{"formula": "MnP-type CoP", "xc": "vdW-DF3-opt2", "lattice constant a [Å]": 5.052, "lattice constant b [Å]": 3.260, "lattice constant c [Å]": 5.516, "lab value": "a = 5.08, b = 3.28, c = 5.59 Å (powder X-ray diffraction, on the paper's own axes)"}
{"formula": "Lu5Re2O12", "sg": "C2/m", "xc": "r2SCAN meta-GGA", "electrons per atom (filled shells, Lu 5d)": 1.2, "band centre from the valence band top (filled shells, Lu 5d) [eV]": -4.74, "electrons per atom (filled shells, Lu 4f)": 14, "band centre from the valence band top (filled shells, Lu 4f) [eV]": -3.75, "electrons per atom (filled shells, Re 5d)": 4.5, "band centre from the valence band top (filled shells, Re 5d) [eV]": -5.18}
{"formula": "ZnBe₃Se₄", "sg": "P4̄3m", "case": "Fe dopant on a Zn site", "xc": "r2SCAN with HSE06 band edges", "remark": "further charges may be stable", "zero phonon line (hole capture at charge -1) [eV]": 2.59, "relaxation energy (hole capture at charge -1) [eV]": 0.15, "emission peak if radiative (hole capture at charge -1) [eV]": 2.44, "emission width at 300 K (hole capture at charge -1) [eV]": 0.21}
{"formula": "Ta₄Ni₉Cu₃", "sg": "Pmm2", "xc": "r2SCAN meta-GGA", "permittivity at 633 nm (ε1)": 9.2, "permittivity at 633 nm (ε2)": 26}
{"formula": "CuGePS(112̄0)", "sg": "R3m", "case": "7.5 Å thick film", "xc": "DFT (PBEsol)", "calculated smallest direct gap [eV]": 0.738}
{"formula": "Na2Sr3LaCuZn4Si5", "sg": "R3m", "xc": "r2SCAN+rVV10", "density [g/cm³]": 4.25, "energy above competing phases [meV/atom]": 45, "cohesive energy [eV/atom]": 3.38, "states at Fermi level [per eV per atom]": 0.22}
{"formula": "MnSi₂(101)", "sg": "P4/mmm", "xc": "r2SCAN meta-GGA", "work function [eV]": 4.3}
{"formula": "Li2Hg2IrO6", "sg": "C2/m", "xc": "r2SCAN shifted to the HSE06 gap", "calculated onset above band gap [eV]": 0.11, "onset of direct absorption at 10 per μm [eV]": 1.50, "direct absorption at 589 nm [per μm]": 0.23, "efficiency of an ideal solar cell 0.5 μm thick by direct absorption [%]": 25.1}